CsCl-type BePd
functional: DFT (PBE)
c<sub>44</sub>: 78.43 GPa
Voigt-Reuss-Hill Poisson ratio ν<sub>VRH</sub>: 0.335
aggregate compressional wave velocity V<sub>P</sub>: 5.574 km s⁻¹
v<sub>t</sub> (polycrystal): 2.775 km s⁻¹
Debye temperature Θ<sub>D</sub> from the average sound velocity: 412.7 K

β-brass (CuZn) (Pm-3m)
functional: DFT-LDA
c<sub>44</sub>: 104.4 GPa
free-carrier plasma energy averaged over all directions: 9.941 eV
(ρλ)_avg over directions: 6.893 10⁻¹⁶ Ω m²
Voigt-Reuss-Hill Poisson ratio ν<sub>VRH</sub>: 0.382
lab value: C44 = 82.4 GPa (bcc, single crystal, ordered), Poisson's ratio = 0.356 (298 K, adiabatic, Hill average of single-crystal elastic constants, ultrasonic)

chalcopyrite CuAlSe2 (I-42d)
functional: PET-OMAD-S (machine-learned potential)
c<sub>44</sub>: 38.20 GPa
Voigt-Reuss-Hill Poisson ratio ν<sub>VRH</sub>: 0.331
aggregate compressional wave velocity V<sub>P</sub>: 4.675 km s⁻¹
v<sub>t</sub> (polycrystal): 2.350 km s⁻¹
Debye temperature Θ<sub>D</sub> from the average sound velocity: 283.1 K

trigonal CNTaTi (P3m1, No. 156)
functional: PET-OMat-S (machine-learned potential)
c<sub>44</sub>: 59.39 GPa
Voigt-Reuss-Hill Poisson ratio ν<sub>VRH</sub>: 0.320
aggregate compressional wave velocity V<sub>P</sub>: 6.381 km s⁻¹
v<sub>t</sub> (polycrystal): 3.286 km s⁻¹
Debye temperature Θ<sub>D</sub> from the average sound velocity: 500.2 K

ScRh (R-3m)
functional: DFT (PBEsol)
c<sub>44</sub>: 61.21 GPa
Voigt-Reuss-Hill Poisson ratio ν<sub>VRH</sub>: 0.323
aggregate compressional wave velocity V<sub>P</sub>: 5.588 km s⁻¹
v<sub>t</sub> (polycrystal): 2.855 km s⁻¹
Debye temperature Θ<sub>D</sub> from the average sound velocity: 376.4 K
lab value: ScRh (CsCl type, Pm-3m): Debye temperature = 409 K (calorimetric, extrapolated to 0 K)

rhombohedral ordered Cd<sub>0.5</sub>Zn<sub>0.5</sub>Se<sub>0.5</sub>Te<sub>0.5</sub> (R3m, No. 160)
functional: PET-OMAD-S (machine-learned potential)
c<sub>44</sub>: 16.40 GPa
Voigt-Reuss-Hill Poisson ratio ν<sub>VRH</sub>: 0.331
aggregate compressional wave velocity V<sub>P</sub>: 3.549 km s⁻¹
v<sub>t</sub> (polycrystal): 1.784 km s⁻¹
Debye temperature Θ<sub>D</sub> from the average sound velocity: 195.9 K

α-GeTe, -2% biaxial strain in the (0001) plane
functional: DFT (PBEsol)
c<sub>44</sub>: 49.96 GPa
energy relative to the unstrained structure: 6.968 meV per atom
mean biaxial stress (tension positive): -2.170 GPa
Voigt-Reuss-Hill Poisson ratio ν<sub>VRH</sub>: 0.194
aggregate compressional wave velocity V<sub>P</sub>: 3.835 km s⁻¹
v<sub>t</sub> (polycrystal): 2.363 km s⁻¹
lab value: unstrained GeTe (R3m): Poisson's ratio = 0.27 (resonant ultrasound spectroscopy at room temperature), longitudinal speed of sound = 3.3 km/s (polycrystal, resonant ultrasound spectroscopy); unstrained GeTe (rhombohedral, R3m): transverse speed of sound = 1.959 km/s (ceramic, 300 K, ultrasonic flaw detector)

trigonal BGaPSb (P3m1, No. 156)
functional: PET-OMAD-S (machine-learned potential)
c<sub>44</sub>: 46.93 GPa
Voigt-Reuss-Hill Poisson ratio ν<sub>VRH</sub>: 0.232
empirical Vickers hardness estimate: 8.583 GPa
aggregate compressional wave velocity V<sub>P</sub>: 5.637 km s⁻¹
v<sub>t</sub> (polycrystal): 3.330 km s⁻¹
Debye temperature Θ<sub>D</sub> from the average sound velocity: 412.4 K

CsCl-type GaRu
functional: DFT (PBE)
c<sub>44</sub>: 109.4 GPa
free-carrier plasma energy averaged over all directions: 7.308 eV
(ρλ)_avg over directions: 5.830 10⁻¹⁶ Ω m²
Voigt-Reuss-Hill Poisson ratio ν<sub>VRH</sub>: 0.304
aggregate compressional wave velocity V<sub>P</sub>: 5.652 km s⁻¹
v<sub>t</sub> (polycrystal): 2.997 km s⁻¹

SrCP2 (R-3m)
functional: rev-vdW-DF2
c<sub>44</sub>: -2.87 GPa

cubic NbRuSi (F-43m, No. 216)
functional: DFT-LDA
c<sub>44</sub>: 69.34 GPa
Voigt-Reuss-Hill Poisson ratio ν<sub>VRH</sub>: 0.373
aggregate compressional wave velocity V<sub>P</sub>: 6.151 km s⁻¹
v<sub>t</sub> (polycrystal): 2.768 km s⁻¹
Debye temperature Θ<sub>D</sub> from the average sound velocity: 365.6 K

TiNbTaAl5 (P4/mmm)
functional: PET-MAD-S 1.6 (machine-learned potential)
c<sub>44</sub>: 78.08 GPa
Voigt-Reuss-Hill Poisson ratio ν<sub>VRH</sub>: 0.313

AlB2-type B<sub>2</sub>Ta
functional: DFT (PBEsol)
c<sub>44</sub>: 233.9 GPa
Voigt-Reuss-Hill Poisson ratio ν<sub>VRH</sub>: 0.223
aggregate compressional wave velocity V<sub>P</sub>: 7.009 km s⁻¹
v<sub>t</sub> (polycrystal): 4.183 km s⁻¹
Debye temperature Θ<sub>D</sub> from the average sound velocity: 661.3 K
lab value: Debye temperature = 545 K

K2CaF4 (I4/mmm)
functional: SevenNet-l3i5 (machine-learned potential)
c<sub>44</sub>: 17.83 GPa
Voigt-Reuss-Hill Poisson ratio ν<sub>VRH</sub>: 0.263
aggregate compressional wave velocity V<sub>P</sub>: 5.167 km s⁻¹
v<sub>t</sub> (polycrystal): 2.929 km s⁻¹
Debye temperature Θ<sub>D</sub> from the average sound velocity: 361.4 K

tetragonal MoNb<sub>2</sub>Ru (P4/mmm, No. 123)
functional: PET-MAD-S 1.6 (machine-learned potential)
c<sub>44</sub>: 60.74 GPa
Voigt-Reuss-Hill Poisson ratio ν<sub>VRH</sub>: 0.303
aggregate compressional wave velocity V<sub>P</sub>: 5.417 km s⁻¹
v<sub>t</sub> (polycrystal): 2.881 km s⁻¹
Debye temperature Θ<sub>D</sub> from the average sound velocity: 377.7 K

tetragonal Al<sub>5</sub>TaTi<sub>2</sub> (P4/mmm, No. 123)
functional: PET-OMAD-S (machine-learned potential)
c<sub>44</sub>: 89.44 GPa
Voigt-Reuss-Hill Poisson ratio ν<sub>VRH</sub>: 0.230
aggregate compressional wave velocity V<sub>P</sub>: 6.230 km s⁻¹
v<sub>t</sub> (polycrystal): 3.690 km s⁻¹
Debye temperature Θ<sub>D</sub> from the average sound velocity: 485.8 K